Crystal, Symmetry, System, Method, Remark, Result, experiment
MgV3O9, #15, -, r2SCAN meta-GGA, -, Pugh's ratio B/G 1.57; speed of sound (longitudinal) 4.46 km/s; transverse wave speed cT 2.62 km/s; mean acoustic wave velocity 2.90 km/s; θ_Debye 344 K; minimal lattice thermal conductivity (k_min) 0.85 W/mK, -
NbWMoSe6, #8, at 2 GPa, rev-vdW-DF2, -, calculated band gap 0.00 eV, -
BaCuSi, #198, "V_Si⁰, 24-atom cell", HSE06 hybrid DFT, -, mean density of states in a window of roughly ±0.4 eV centred on EF 0.422 states/eV per atom, -
CoO2 (cobalt(IV) oxide), #12, at 300 K, r²SCAN+U+rVV10, -, κ-weighted median phonon group velocity for transport along the least conductive direction 1.5 km/s; median phonon scattering time for heat-carrying modes in the direction of poorest heat conduction 30 ps, -
Sc3AlSi2, #63, -, r2SCAN meta-GGA, -, ρ_calc 3.17 g/cc; energy relative to competing phases 31 meV atom⁻¹; cohesive energy Ec 4.90 eV atom⁻¹; D(EF) 0.55 per eV per atom, -
SrIn3, #63, -, r2SCAN meta-GGA, -, unscreened plasma frequency 4.83 eV; r.m.s. Fermi speed 7.88 ×10⁵ m/s; ρλ 18.8 ×10⁻¹⁶ Ω m²; smallest principal plasma frequency 1.77 eV; largest principal plasma frequency 6.29 eV; resistivity–mean free path product along the best axis 10.9 ×10⁻¹⁶ Ω m², -
Hf2Fe5GeB2, #127, -, r²SCAN + SOC, -, Hf orbital magnetic moment (spin quantization axis along c) -0.004 Bohr magnetons; orbital magnetic moment of hafnium with spins along the a axis -0.005 Bohr magnetons, -
Cu2ZnSnS3Se, #1, +1% uniaxial strain along [010], PET-OMAD-S+D3(BJ) (machine-learned potential), -, elastic strain energy 0.251 meV atom⁻¹; longitudinal stress in uniaxial tension (+) or compression (−) 0.423 GPa, -
melt-quenched amorphous B0.5Y0.32Al0.18O1.5, -, -, r²SCAN+rVV10, a learned potential made the glass; this method failed its lab check; its conductivities tend to be low, Allen–Feldman κ at 100 K 0.398 W/mK; Allen–Feldman κ at 150 K 0.528 W/mK; Allen–Feldman κ at 200 K 0.611 W/mK; Allen–Feldman κ at 250 K 0.667 W/mK; Allen–Feldman κ at 400 K 0.762 W/mK; Allen–Feldman κ at 500 K 0.798 W/mK, -
La3Pd2Sn3, #63, -, r2SCAN meta-GGA, -, distance between the nearest palladium and tin atoms 2.72 Å; distance between the nearest lanthanum and palladium atoms 3.30 Å; distance between the nearest lanthanum and tin atoms 3.30 Å, -
ordered In0.25Ga0.75N, #31, -, HSE06 hybrid DFT, -, calculated band gap 2.38 eV, "In0.25Ga0.75N (alloy, wurtzite, P63mc): band gap 2.71 eV (film, spectroscopic ellipsometry)"
Ca3Cu2Sn2P4, P-3m1, -, r²SCAN+rVV10, -, ρ_calc 4.27 g/cc; energy relative to competing phases 10 meV atom⁻¹; cohesive energy Ec 4.09 eV atom⁻¹, -